According to PBEsol+DMFT, paramontroseite vanadium dioxide (VO2) (-0.8% biaxial strain in the (010) plane) has an electronic specific-heat coefficient γ of 26.301 mJ/(mol K²). At the r²SCAN level, tetragonal Ba1 In1 Mg2 [#129] shows a hull distance of 94 meV per atom, a cohesion energy of 2.20 eV atom⁻¹, a density of states at the Fermi level of 0.56 per eV per atom, a bare linear specific-heat coefficient γ$_b$ of 5.24 mJ/(mol K²) and a D$_{calc}$ of 3.79 g/cm^3. At the r²SCAN level, tetragonal Cr1 Mo4 W5 [#123] shows a hull distance of 50 meV per atom, a cohesion energy of 6.54 eV atom⁻¹, a density of states at the Fermi level of 0.52 per eV per atom, a bare linear specific-heat coefficient γ$_b$ of 12.3 mJ/(mol K²), a D$_{calc}$ of 14.65 g/cm^3 and a formation energy per atom including spin-orbit coupling of 0.052 eV atom⁻¹. According to PBEsol+DMFT, rhombohedral Cu4 Nb1 [#166] has an electronic specific-heat coefficient γ of 5.270 mJ/(mol K²). According to PET-MAD, harmonic, on a structure that the potential relaxed and DFT didn't, orthorhombic In1 N1 Sr1 [#63] has an ω$_{upper}$/ω$_{lower}$ of the lowest phonon gap (MLIP, 1 if none) of 1.35, a vibrational zero-point energy calculated with a machine learning force field of 39.9 meV per atom and a S$_{vib}$ (298 K, MLIP) of 90.9 J/(mol K). At the r²SCAN+rVV10 level, a-(In$_2$O$_3$)$_{0.625}$(HfO$_2$)$_{0.333}$(Ga$_2$O$_3$)$_{0.042}$ (remark: a learned potential made the glass) shows a phonon entropy at 300 K of 2.66 k_B per atom and a phonon zero-point energy of 61.7 meV per atom. According to ab initio molecular dynamics (r²SCAN+rVV10, at a learned potential's melting point), tetragonal Bi5 La8 Pb1 [#82] has a latent heat of melting from ab initio MD of 340 kJ/mol, a volume change on melting of 4.9 %, an AIMD crystal volume at the calculated melting temperature of 36.93 Å3/atom, a DFT-MD liquid density ρ$_L$ at the computed T$_m$ of 7.24 g/cm^3, a mean self-diffusion coefficient D of the liquid at the calculated melting temperature from ab initio molecular dynamics of 1.0 10⁻⁵ cm²/s and a liquid-phase Fermi-level DOS from first-principles molecular dynamics at the computed melting point of 0.80 per eV and atom. At the r²SCAN level, monoclinic Au2 Ba1 O16 S4 [#12] shows a heat capacity at constant volume (50 K) of 97 J/(mol K), a heat capacity at constant volume (100 K) of 182 J/(mol K), a heat capacity at constant volume (200 K) of 294 J/(mol K), a heat capacity at constant volume (298 K) of 373 J/(mol K), a heat capacity at constant volume (600 K) of 490 J/(mol K) and a heat capacity at constant volume (1000 K) of 538 J/(mol K). According to PBEsol+DMFT, orthorhombic Al4 Cd1 Pd1 Y2 [#38] has an electronic specific-heat coefficient γ of 8.216 mJ/(mol K²). At the r²SCAN level, tetragonal As1 Fe1 Ti1 [#129] shows a hull distance of 26 meV per atom, a cohesion energy of 4.75 eV atom⁻¹, a density of states at the Fermi level of 0.26 per eV per atom, a bare linear specific-heat coefficient γ$_b$ of 1.86 mJ/(mol K²) and a D$_{calc}$ of 6.90 g/cm^3. At the r²SCAN level, trigonal Al1 O3 Si1 [#162] shows a heat capacity at constant volume (50 K) of 2.5 J/(mol K), a heat capacity at constant volume (100 K) of 15.5 J/(mol K), a heat capacity at constant volume (200 K) of 51.0 J/(mol K), a heat capacity at constant volume (298 K) of 76.5 J/(mol K), a heat capacity at constant volume (600 K) of 108.0 J/(mol K) and a heat capacity at constant volume (1000 K) of 118.0 J/(mol K). According to r²SCAN, tetragonal Au1 Ir2 Mg2 Sc5 [#127] has a hull distance of 86 meV per atom, a cohesion energy of 4.76 eV atom⁻¹, a density of states at the Fermi level of 0.92 per eV per atom, a bare linear specific-heat coefficient γ$_b$ of 21.7 mJ/(mol K²), a D$_{calc}$ of 6.74 g/cm^3 and a formation energy per atom including spin-orbit coupling of -0.631 eV atom⁻¹. At the PBEsol+DMFT level, TiReCo4 [F-43m] shows an electronic specific-heat coefficient γ of 40.200 mJ/(mol K²). At the r²SCAN level, cubic Cu7 Sc6 Zn16 [#225] shows a hull distance of 0.0 meV per atom, a cohesion energy of 2.90 eV atom⁻¹, a density of states at the Fermi level of 0.37 per eV per atom, a bare linear specific-heat coefficient γ$_b$ of 25.5 mJ/(mol K²) and a D$_{calc}$ of 6.73 g/cm^3. According to r²SCAN, tetragonal Ag1 Au1 Hf2 [#99] has a hull distance of 0.0 meV per atom, a cohesion energy of 5.11 eV atom⁻¹, a density of states at the Fermi level of 0.49 per eV per atom, a bare linear specific-heat coefficient γ$_b$ of 4.56 mJ/(mol K²), a D$_{calc}$ of 14.26 g/cm^3 and a formation energy per atom including spin-orbit coupling of -0.366 eV atom⁻¹. According to PBEsol+DMFT, orthorhombic Fe1 Ge1 Nb1 [#62] has an electronic specific-heat coefficient γ of 8.841 mJ/(mol K²). According to PBEsol+DMFT, tetragonal Hf1 N1 Nb1 [#129] has an electronic specific-heat coefficient γ of 4.299 mJ/(mol K²). At the r²SCAN level, tetragonal La1 Si1 Y1 [#129] shows a hull distance of 47 meV per atom, a cohesion energy of 4.85 eV atom⁻¹, a density of states at the Fermi level of 0.53 per eV per atom, a bare linear specific-heat coefficient γ$_b$ of 3.75 mJ/(mol K²) and a D$_{calc}$ of 5.00 g/cm^3. At the PBEsol+DMFT level, tetragonal Al3 Ru4 W1 [#139] (-2.25% uniaxial strain along [100]) shows an electronic specific-heat coefficient γ of 5.568 mJ/(mol K²). According to r²SCAN, orthorhombic Ga1 Hf1 [#57] has a hull distance of 29 meV per atom, a cohesion energy of 5.18 eV atom⁻¹, a density of states at the Fermi level of 0.40 per eV per atom, a bare linear specific-heat coefficient γ$_b$ of 1.90 mJ/(mol K²), a D$_{calc}$ of 11.27 g/cm^3 and a formation energy per atom including spin-orbit coupling of -0.575 eV atom⁻¹. At the r²SCAN level, monoclinic Ca8 Pd1 Pt2 [#8] shows a hull distance of 78 meV per atom, a cohesion energy of 3.47 eV atom⁻¹, a density of states at the Fermi level of 0.43 per eV per atom, a bare linear specific-heat coefficient γ$_b$ of 11.1 mJ/(mol K²), a D$_{calc}$ of 4.09 g/cm^3 and a formation energy per atom including spin-orbit coupling of -0.528 eV atom⁻¹. At the r²SCAN+rVV10 level, orthorhombic Bi1 Sc4 Te3 [#65] shows a hull distance of 57 meV per atom, a cohesion energy of 4.55 eV atom⁻¹, a density of states at the Fermi level of 0.64 per eV per atom, a bare linear specific-heat coefficient γ$_b$ of 12.08 mJ/(mol K²), a D$_{calc}$ of 6.27 g/cm^3 and a formation energy per atom including spin-orbit coupling of -1.175 eV atom⁻¹. According to PBEsol+DMFT, orthorhombic ordered Zr$_{0.5}$Ti$_{0.5}$S [#51] (1 + 1 superlattice) has an electronic specific-heat coefficient γ of 2.996 mJ/(mol K²). According to PBEsol with the coupling to phonons, hexagonal B2 La1 Rh3 [#191] has a Sommerfeld coefficient of 12.26 mJ/(mol K²). As measured, it has a Sommerfeld coefficient of 11.82 mJ/(mol K²) (from the heat capacity, on a polycrystal).